crystal; space group; system; theory; remark; result; experiment
GdCl3; P63/m; -; r²SCAN shifted to the HSE06 gap; -; "onset of direct absorption at 1 per μm 5.33 eV; calculated onset above band gap 0.06 eV; onset of direct absorption at 10 per μm 5.50 eV; direct absorption at 589 nm 0.00 per μm; efficiency of an ideal solar cell 0.5 μm thick by direct absorption 0.0 %"; -
Zn4GaAl; F-43m; -; r2SCAN; -; "reflectance (450 nm) 91 %; reflectance (550 nm) 93 %; reflectance (633 nm) 93 %; reflectance (650 nm) 92 %"; -
kermesite (antimony oxysulfide); #2; S-site vacancy, atomic position 2i: 0.49, 0.31, 0.2; DD-RSH-CAM; further charges may be stable; "transition level above valence band (+2/0) 1.23 eV; transition level below conduction band (+2/0) 0.94 eV"; -
Fe6Ge5(0 2 1); #12; -; r2SCAN; -; work function 4.70 eV; -
hexagonal Ti3Sn; -; -2% (0001) biaxial strain; PBEsol; doubtful: the average over energy may be far from the value at the Fermi level itself, and can even change the other way; density of states within about 0.2 eV of the Fermi level 1.069 states/eV per atom; -
Mg2Co3Ga; R-3m; +2% biaxial strain in the (0001) plane; PBEsol+SOC; -; net magnetic moment 0.62 μB/atom; -
Rb2NaInO3; Cmme; -; r2SCAN; -; "mean Bader charge (Rb) 0.81 e; mean Bader charge (Na) 0.86 e; mean Bader charge (In) 1.72 e; mean Bader charge (O) -1.40 e"; -
cubic AgBr(100)/cubic TiNiSn(100); -; -; r²SCAN+rVV10; -; "work of separation 1.68 J/m²; shortest distance across 2.51 Å; interface dipole 0.0188 eV"; -
Co2Pt; I41/amd; (001) surface, 5.5 Å film; r2SCAN; -; calculated band gap 0.00 eV; -
Cr3MnAs4; P2/m; -; r2SCAN; -; "field gradient Vzz (Mn) -2.26 ×10²¹ V/m²; field gradient's asymmetry (Mn) 0.12; quadrupole coupling size (Mn) 18.1 MHz; highest NQR line (Mn) 5.40 MHz"; -
La6PS5; #12; -; r²SCAN+rVV10; -; elastic constant (C46) 29.6 GPa; -
SrPtSbO6; #149; -; r2SCAN; -; "site moments (Pt) 0.30 μB; site moments (O) 0.10 μB"; -
RbSrCoH6; F-43m; -; r2SCAN; -; highest NQR line (H) 0.051 MHz; -
MoW3S4Se4; P1; -; rVV10; -; "highest zone-centre vibration of the computed cell 399.9 cm⁻¹; energy of mixing from MoSSe and WSSe in the Cm structure -1.78 meV/atom"; -
TaIr; #62; -; PBEsol; -; volume 15.9 Å³/atom; TaIr (Pmma): volume = 15.47 Å³/atom (diffraction)
SrCd4Sn2; #136; -; r2SCAN; -; formation energy -0.23 eV/atom; -
4H-silicon carbide; -; N substitutional on C paired with an O substitutional on C; HSE06; -; "binding energy (positive if they attract) (Fermi level at the valence band's top) -0.87 eV; binding energy (positive if they attract) (Fermi level at mid-gap) -0.87 eV; binding energy (positive if they attract) (Fermi level at the conduction band's bottom) 0.74 eV; binding energy (positive if they attract) (between neutral defects) 0.41 eV"; -
Y7In2CN4; #164; spin-orbit: if heavy; anisotropic Eliashberg theory in r²SCAN; -; superconducting temperature by anisotropic Eliashberg theory in r2SCAN, with any correction for spin-orbit coupling 2.0 K; -
K2SnI4; Cmmm; -; r²SCAN+rVV10; -; "energy above hull 23 meV/atom; cohesive energy 2.76 eV/atom; density 3.59 g/cm³; formation energy with spin-orbit coupling -1.155 eV/atom"; -
SrZnAl3; #119; -; r2SCAN; -; volume 21.5 Å³/atom; -
NaTlO2; #166; for T = 300 K; r2SCAN; -; "frequency below which heat is carried (50%) 60 cm-1; frequency below which heat is carried (90%) 182 cm-1"; -
ordered Li3Ta0.5Nb0.5Te4; #115; -; r²SCAN with the gap of HSE06, with independent particles; -; "highest principal long-wave refractive index 2.26; energy of the single oscillator that stands for its dispersion 4.7 eV"; -
gadolinium titanate(1 1 0); #227; -; r2SCAN; -; surface ionization energy 5.85 eV; -
K4HgNp3O12; #229; -; r²SCAN+U; -; "field gradient Vzz (K) 0.45 ×10²¹ V/m²; field gradient's asymmetry (K) 0.00; quadrupole coupling size (K) 0.653 MHz; highest NQR line (K) 0.326 MHz; field gradient Vzz (Hg) 0.00 ×10²¹ V/m²"; -
CoGe; Pnma; on the lattice of CoSi; PBEsol+SOC; -; net magnetic moment 0.05 μB/atom; -
NiCuAl2; #225; -; PBEsol; -; bulk modulus 155 GPa; -
ZnGa2SeSTe2; #1; -1% (100) biaxial strain; MACE-MPA-0+D3(BJ) (machine-learned potential); -; "energy relative to the unstrained cell 1.197 meV/atom; mean in-plane stress, positive in tension -0.747 GPa"; -
wurtzstannite Cu2HgGeS4; -; n-type conduction; r²SCAN with spin–orbit coupling; The undoped crystal's own electrons and holes change the coefficient by 10 μV/K or more up to 10¹⁸ per cm³ at 600 K and up to 10¹⁹ at 900 K, and the second set's often at heavier doping and lower temperature too. Those values hang on the gap, and on giving electrons and holes the same relaxation time. r2SCAN usually makes a gap too narrow. HSE06 gives these bands a gap of 1.18 eV; "Seebeck coefficient at 300 K (doping 1e+18 per cm³) -210 μV/K; Seebeck coefficient at 300 K (doping 1e+19 per cm³) -76 μV/K; Seebeck coefficient at 300 K (doping 1e+20 per cm³) -26 μV/K"; -
a-Si0.53B0.47O1.513N0.168; -; -; r²SCAN+rVV10; a learned potential made the glass; "density 2.151 g/cm³; Young's modulus 55.0 GPa; mean coordination of the cations 3.51; mean bond length 1.534 Å; formation energy -2.57 eV/atom"; -
MgAl2O4; P3m1; at 300 K; r2SCAN; -; "lattice thermal conductivity within one 100 nm grain (a) 13 W/(m K); lattice thermal conductivity within one 100 nm grain (b) 13 W/(m K); lattice thermal conductivity within one 100 nm grain (c) 12 W/(m K)"; -
CaLa2Pd9; R-3m; -; r2SCAN; -; "reflectance (450 nm) 49 %; reflectance (550 nm) 52 %; reflectance (633 nm) 59 %; reflectance (650 nm) 59 %"; -
Sr2InGe2; #127; -; r2SCAN; -; "quadrupole coupling size (In) 144 MHz; highest NQR line (In) 24.0 MHz; field gradient Vzz (Ge) -15.5 ×10²¹ V/m²; field gradient's asymmetry (Ge) 0.33; quadrupole coupling size (Ge) 73.6 MHz; highest NQR line (Ge) 12.2 MHz"; -